At the HSE06 level, Ga$_{3}$AgBa (space group Fmm2, orthorhombic) shows a cell volume per atom of 23.3 Å³ per atom.
At the r2SCAN level, Ca2YMg9 (space group R-3m) shows a cell volume per atom of 26.5 Å³ per atom.
At the r2SCAN level, Mn$_{21}$Ta$_{2}$C$_{6}$ (space group Fmm2, orthorhombic) shows a cell volume per atom of 10.8 Å³ per atom.
According to rev-vdW-DF2, Bi$_{2}$Te$_{2}$S (space group P$\bar{3}$c1, trigonal) has a cell volume per atom of 33.2 Å³ per atom. In the lab, Bi2Te2S (R-3m) shows a volume of 32.48 Å³/atom (diffraction).
According to HSE06+D3, NaCl-type YbTe has a cell volume per atom of 30.4 Å³ per atom. As measured, YbTe (Fm-3m) has a volume of 32.31 Å³/atom (diffraction).
According to PBEsol, Na$_{2}$GeBr$_{3}$Cl (space group Amm2, orthorhombic) has a cell volume per atom of 28.3 Å³ per atom.
At the r2SCAN+rVV10 level, Cs5AuSe2 (space group I4/mcm) shows a cell volume per atom of 40.4 Å³ per atom.
At the r2SCAN level, Fe$_{4}$N (space group R$\bar{3}$m, rhombohedral) shows a cell volume per atom of 10.9 Å³ per atom. In experiments on Fe4N (P-43m), the volume is 10.89 Å³/atom (diffraction).
According to r2SCAN, Ga$_{3}$NiCa$_{2}$ (space group P6$_{3}$/mmc, hexagonal) has a cell volume per atom of 18.6 Å³ per atom.
At the r2SCAN level, Dy$_{3}$NaS$_{4}$ (space group Pm$\bar{3}$m, cubic) shows a cell volume per atom of 21.0 Å³ per atom.
According to r2SCAN, Al$_{3}$GaPt$_{4}$La$_{2}$ (space group P$\bar{4}$m2, tetragonal) has a cell volume per atom of 19.5 Å³ per atom.
According to BEEF-vdW, GaTa (space group Cmcm, orthorhombic) has a cell volume per atom of 16.6 Å³ per atom.
At the PET-MAD-S 1.6 (machine-learned potential) level, zircon-type LuVO4 (space group I41/amd) (-3% biaxial strain in the (001) plane) shows a cell volume per atom of 12.2 Å³ per atom. As measured, unstrained LuVO4 (I41/amd) has a volume of 12.80 Å³/atom (298 K, diffraction).
At the r2SCAN level, Cu$_{2}$NiTi (space group F$\bar{4}$3m, cubic) shows a cell volume per atom of 12.3 Å³ per atom.
According to r2SCAN, YbNb(PO4)2 (space group C2/m) has a cell volume per atom of 12.8 Å³ per atom.
According to r2SCAN+U, TaCrO$_{4}$ (space group Cmmm, orthorhombic) has a cell volume per atom of 10.9 Å³ per atom.
At the MACE-MPA-0 (machine-learned potential) level, CuNi$_{5}$Sb$_{2}$ (space group R$\bar{3}$m, rhombohedral) (R-3m order with 50% unlike pairs) shows a cell volume per atom of 13.8 Å³ per atom.
According to r2SCAN, NaLiGe2Cl6 (space group R3) has a cell volume per atom of 27.4 Å³ per atom.
According to r2SCAN, Ba2Cu2AsP (space group P-6m2) has a cell volume per atom of 24.2 Å³ per atom.
At the r2SCAN level, Mg2Pt3Zn (space group P-3m1) shows a cell volume per atom of 14.9 Å³ per atom.
At the PBEsol level, CaRuPb2O6 (space group R-3) (R-3 order with 50% unlike pairs) shows a cell volume per atom of 14.0 Å³ per atom.
According to r2SCAN, Hf6C5H (space group C2/m) (no spin) has a cell volume per atom of 12.5 Å³ per atom.
According to r2SCAN, GeTeO$_{5}$ (space group P2$_{1}$/c, monoclinic) has a cell volume per atom of 10.4 Å³ per atom.
According to r2SCAN, ScVB$_{2}$O$_{6}$ (space group R$\bar{3}$, rhombohedral) has a cell volume per atom of 9.5 Å³ per atom.
According to r2SCANh, LaSb$_{2}$O$_{4}$I (space group P4/mmm, tetragonal) has a cell volume per atom of 18.3 Å³ per atom.
According to PBEsol, Ga$_{2}$PtLa (space group Cmmm, orthorhombic) (-4.5% biaxial strain in the (010) plane) has a cell volume per atom of 19.6 Å³ per atom.
At the r2SCAN+rVV10 level, InNi$_{3}$ (space group P6$_{3}$/mmc, hexagonal) shows a cell volume per atom of 12.5 Å³ per atom.
According to r2SCAN+U, CrNiAg$_{2}$F$_{7}$ weberite has a cell volume per atom of 13.0 Å³ per atom.
According to r2SCAN, MgMnCo2 (space group R-3m) (remark: doubtful) has a cell volume per atom of 12.8 Å³ per atom.
At the LDA level, Ni$_{4}$YSi (space group Cmmm, orthorhombic) shows a cell volume per atom of 12.7 Å³ per atom.
At the PBEsol level, AlIn$_{2}$BN$_{4}$ (space group Pm, monoclinic) shows a cell volume per atom of 11.4 Å³ per atom.
At the r2SCAN level, RuFeNb$_{2}$As$_{2}$ (space group Pm, monoclinic) shows a cell volume per atom of 16.3 Å³ per atom.